DFT results

Q: What does r²SCAN+U give for potassium copper chromium fluoride (KCuCrF6) (space group Pnma, no. 62)?
A: The NN Cu–F separation is 1.87 Å, the NN Cr–F separation is 1.90 Å and the NN K–F separation is 2.81 Å.

Q: What does r²SCAN give for Gd5C6Cl3 (space group C2/m, no. 12)?
A: The number of electrons in occupied 5d states per Gd atom is 1.8, the occupied Gd 5d band center relative to the Fermi level is -3.93 eV, the number of electrons in occupied 4f states per Gd atom is 7.1, the occupied Gd 4f band center relative to the Fermi level is -5.42 eV, the number of electrons in occupied 2p states per C atom is 3.1 and the number of electrons in occupied 3p states per Cl atom is 5.4.

Q: What does r²SCAN + spin-orbit coupling give for LaGaOSe2 (space group Pca21, no. 29)?
A: The undoped a-axis Seebeck coefficient at 900 K is 109 μV K⁻¹, the intrinsic b-axis thermopower at 900 K is 1103 μV K⁻¹ and the intrinsic Seebeck coefficient along the c axis at 900 K is 53 μV K⁻¹.

Task: estimate the r²SCAN result for V3Co2PN (space group Fd-3m, no. 227).
Answer: net magnetization 0.57 μ_B/atom

Q: What does PBEsol give for rubidium potassium sulfide (RbKS5) (space group Cm, no. 8)?
A: The frequency of the lowest Γ-point optical mode (negative values denote imaginary frequencies) is 26.92 cm⁻¹, the orientationally averaged electronic relative permittivity εr,∞ is 3.700 and the long-wavelength index of refraction (isotropic average) is 1.923.

Task: estimate the r²SCAN result for yttrium osmium hydride (YOsH5) (space group Cmcm, no. 63).
Answer: energy separation between the two highest valence bands 0.04 eV

Task: estimate the r²SCAN result for K2NaInP2 (space group Ibam).
Answer: volume 27.4 Å³ per atom
When it is measured, the volume is 27.34 Å³/atom (diffraction).

Task: estimate the r²SCAN result for the (100) surface of YNiSn (space group Pnma) (ending in Y over NiSn).
Answer: work function Φ 2.61 eV

Task: estimate the r²SCAN+U result for the (110) surface of pseudobrookite ferric titanate (terminated by 2 O, with O beneath).
Answer: local moment on the iron atoms nearest the surface 3.82 μ_B

Q: What does r²SCAN give for Np2AsH2Se (space group P-3m1, no. 164)?
A: The Np 6d partial density of states at the Fermi level per eV per Np atom is 0.16, the Np 5f partial density of states at the Fermi level per eV per Np atom is 1.37, the As 4s partial density of states at the Fermi level per eV per As atom is 0.008, the As 4p partial density of states at the Fermi level per eV per As atom is 0.30, the H 1s partial density of states at the Fermi level per eV per H atom is 0.015 and the Se 4p partial density of states at the Fermi level per eV per Se atom is 0.26.

Task: estimate the r²SCAN result for the Nb-Ni-Rh-Ir compound NbNiRhIr (space group Pmmm, no. 47).
Answer: single-crystal elastic constant C44 184 GPa, single-crystal elastic constant C55 173 GPa and single-crystal elastic constant C66 165 GPa

Task: estimate the r²SCAN + spin-orbit coupling result for holes in Sr(HSeO3)2 (space group P-1).
Answer: S (300 K, doping 1e+18 cm⁻³) 634 μV K⁻¹, S (300 K, doping 1e+19 cm⁻³) 437 μV K⁻¹, S (300 K, doping 1e+20 cm⁻³) 244 μV K⁻¹ and S (300 K, doping 1e+21 cm⁻³) 83 μV K⁻¹

Q: What does r²SCAN+rVV10 give for C7H3N2O6Rb (space group C2/c) (remark: elastically unstable)?
A: The density ρ is 2.17 g/cm³.

Task: estimate the r²SCAN result for the La-Rh-Pt compound LaRhPt (space group Imma, no. 74).
Answer: formation enthalpy -0.97 eV per atom

Q: What does r²SCAN give for molybdenum nitride (Mo2N3) (space group P63/mcm, no. 193)?
A: The volume is 10.0 Å³ per atom.

Q: What does HSE06 give for AgBSe2 (space group C2/m, no. 12)?
A: The DOS near EF (about ±0.4 eV) is 0.244 states/eV per atom.